composition, source, cell volume V [Å³]
"YbVO3 (Pnma, Z = 4, diffraction)", measured, 219.7
"NaTmS2 (R-3m, hexagonal axes, 12 atoms per cell, diffraction)", measured, 262.5
"ScVO3 (Pnma, 20 atoms per cell, 295 K)", measured, 205.4
"LiSr4(BN2)3 (Im-3m, Z = 2, X-ray diffraction)", measured, 414.5
"MgIr2 (P63/mmc, 12 atoms per cell, diffraction)", measured, 194
"Na2PH11O8 (Pmn21, 44 atoms per cell, diffraction)", measured, 427.8
"HgIn2Te4 (defect chalcopyrite, I-4, 14 atoms per cell, 298 K, structure assignment uncertain)", measured, 473.4
"SiU3 (tI16, I4/mcm, Z = 4)", measured, 316.1